Simulation summary

Crystal, Space group, Case, Theory, Remark, Result, experimental value
Ca2AuP, Fm-3m, -, PBEsol, -, wavenumber of the lowest-lying optical phonon at the Brillouin zone centre (negative if imaginary) 81.22 1/cm; mean linear expansion coefficient α at 300 K 16.67 ppm/°C; Gruneisen gamma at 300 K 1.667; C_p(300 K) 97.88 J/(mol K); standard entropy at 298.15 K 157.96 J/(mol K), -
amorphous (ZrO2)0.667(Bi2O3)0.267(Nb2O5)0.067, -, -, r2SCAN+rVV10, a learned potential made the glass, S_vib(300 K) 2.73 k_B per atom; zero-point energy (ZPE) 61.2 meV atom⁻¹, -
SiO2, I-42d, element: O, "r2SCAN, harmonic, at constant volume", -, r2SCAN harmonic phonon heat capacity at 298 K 44.1 J/(mol K), "SiO2 (amorphous, quartz glass): heat capacity = 45.3 J/(mol K)"
Hf2Zn3Ga, Pmm2, -, r²SCAN, -, energy above the ground-state hull 6 meV atom⁻¹; cohesive energy of the solid 3.70 eV/atom; density of states at the Fermi level 0.39 per eV per atom; bare electronic specific heat coefficient γ 5.46 mJ/(mol K²); volumetric mass density 10.43 g/cm^3; SOC-corrected formation energy -0.369 eV/atom, -
Ba2Pd6InSn, C2/m, -, r²SCAN, -, energy above the ground-state hull 54 meV atom⁻¹; cohesive energy of the solid 4.05 eV/atom; density of states at the Fermi level 0.35 per eV per atom; bare electronic specific heat coefficient γ 8.2 mJ/(mol K²); volumetric mass density 7.95 g/cm^3; SOC-corrected formation energy -0.609 eV/atom, -
Sr2Pt4ZnSi3, P-4m2, -, r²SCAN, -, energy above the ground-state hull 13 meV atom⁻¹; cohesive energy of the solid 5.12 eV/atom; density of states at the Fermi level 0.50 per eV per atom; bare electronic specific heat coefficient γ 11.7 mJ/(mol K²); volumetric mass density 9.88 g/cm^3; SOC-corrected formation energy -0.923 eV/atom, -
VNi6Rh2, C2/m, -, r²SCAN, -, energy above the ground-state hull 55 meV atom⁻¹; cohesive energy of the solid 4.93 eV/atom; density of states at the Fermi level 0.93 per eV per atom; bare electronic specific heat coefficient γ 19.71 mJ/(mol K²); volumetric mass density 9.72 g/cm^3, -
Ca8Cr3RhV4O24, P-1, -, "a learned potential, harmonic, at constant volume, without any electrons' part, on a structure that the potential relaxed and DFT didn't", -, harmonic vibrational heat capacity at T = 298 K using a machine-learning force field (MLFF) 764 J/(mol K), -
RuV2O7, C2/m, -, "PET-OMat, harmonic, on a structure that the potential relaxed and DFT didn't", -, "ω_upper/ω_lower of the lowest phonon gap (MLIP, 1 if none) 1.08; E_ZP (ML potential) 77.1 meV atom⁻¹; harmonic lattice entropy at 298 K from ML force field phonons 170 J/(mol K)", -
ordered Ta0.5Nb0.5Au, Cmm2, -, r²SCAN, -, energy above the ground-state hull 50 meV atom⁻¹; cohesive energy of the solid 5.43 eV/atom; density of states at the Fermi level 0.65 per eV per atom; bare electronic specific heat coefficient γ 3.04 mJ/(mol K²); volumetric mass density 15.71 g/cm^3; SOC-corrected formation energy -0.141 eV/atom, -
Mg3In2Sn3, Immm, -, r²SCAN, -, energy above the ground-state hull 96 meV atom⁻¹; cohesive energy of the solid 2.51 eV/atom; density of states at the Fermi level 0.39 per eV per atom; bare electronic specific heat coefficient γ 7.28 mJ/(mol K²); volumetric mass density 5.68 g/cm^3; SOC-corrected formation energy -0.050 eV/atom, -
ZrTe2, P21/m, -, PBEsol, -, wavenumber of the lowest-lying optical phonon at the Brillouin zone centre (negative if imaginary) 57.35 1/cm; mean linear expansion coefficient α at 300 K 9.611 ppm/°C; Gruneisen gamma at 300 K 1.028; C_p(300 K) 73.62 J/(mol K); standard entropy at 298.15 K 125.31 J/(mol K), "ZrTe2 (P-3m1): heat capacity = 74.1 J/(mol K) (298.15 K, low-temperature calorimetry), standard entropy = 124.2 J/(mol K) (298.15 K, low-temperature calorimetry)"
LaRhGa, P4/nmm, -, PBEsol+DMFT, -, electronic specific heat coefficient C_el/T 5.472 mJ/(mol K²), -
Fe7Cr6, R-3m, "(0001) biaxial strain, ε = -1%", PBEsol+DMFT, -, electronic specific heat coefficient C_el/T 76.86 mJ/(mol K²), -
BaLaCuTe3, Pnma, -, r2SCAN+rVV10, -, C_v(50 K) 83.4 J/(mol K); C_v(100 K) 126.0 J/(mol K); C_v(200 K) 143.4 J/(mol K); C_v(298 K) 146.4 J/(mol K); C_v(600 K) 148.8 J/(mol K); C_v(1000 K) 149.4 J/(mol K), -
TaNbCSe2, P3m1, -, PBEsol+DMFT, -, electronic specific heat coefficient C_el/T 2.365 mJ/(mol K²), -
Ta2Ti3C5(001), Immm, slab thickness = 7.7 Å, PBEsol+DMFT, -, electronic specific heat coefficient C_el/T 8.96 mJ/(mol K²), -
HfTiMnRh, P4mm, -, r²SCAN, -, energy above the ground-state hull 31 meV atom⁻¹; cohesive energy of the solid 5.46 eV/atom; density of states at the Fermi level 0.19 per eV per atom; bare electronic specific heat coefficient γ 1.76 mJ/(mol K²); volumetric mass density 10.61 g/cm^3; SOC-corrected formation energy -0.540 eV/atom, -
MoRh5, P-62m, -, r²SCAN, -, energy above the ground-state hull 16 meV atom⁻¹; cohesive energy of the solid 5.64 eV/atom; density of states at the Fermi level 1.06 per eV per atom; bare electronic specific heat coefficient γ 14.94 mJ/(mol K²); volumetric mass density 12.14 g/cm^3, -
YRuCo2Ga4, R-3m, -, PBEsol+DMFT, -, electronic specific heat coefficient C_el/T 11.464 mJ/(mol K²), -
Ca4NiZn3, Pmm2, -, r²SCAN, -, energy above the ground-state hull 17 meV atom⁻¹; cohesive energy of the solid 2.38 eV/atom; density of states at the Fermi level 0.67 per eV per atom; bare electronic specific heat coefficient γ 12.64 mJ/(mol K²); volumetric mass density 3.45 g/cm^3, -
Cu2Pd3Se8, C2/m, -, r²SCAN, -, energy above the ground-state hull 114 meV atom⁻¹; cohesive energy of the solid 3.27 eV/atom; density of states at the Fermi level 0.64 per eV per atom; bare electronic specific heat coefficient γ 19.6 mJ/(mol K²); volumetric mass density 6.57 g/cm^3, -
Ti4N, Pm-3m, at the lattice parameters of Zr4N, PBEsol+DMFT, -, electronic specific heat coefficient C_el/T 25.010 mJ/(mol K²), -
PdPt2Zn, Cmmm, -, r²SCAN, -, energy above the ground-state hull 20 meV atom⁻¹; cohesive energy of the solid 4.59 eV/atom; density of states at the Fermi level 0.77 per eV per atom; bare electronic specific heat coefficient γ 7.24 mJ/(mol K²); volumetric mass density 15.92 g/cm^3; SOC-corrected formation energy -0.336 eV/atom, -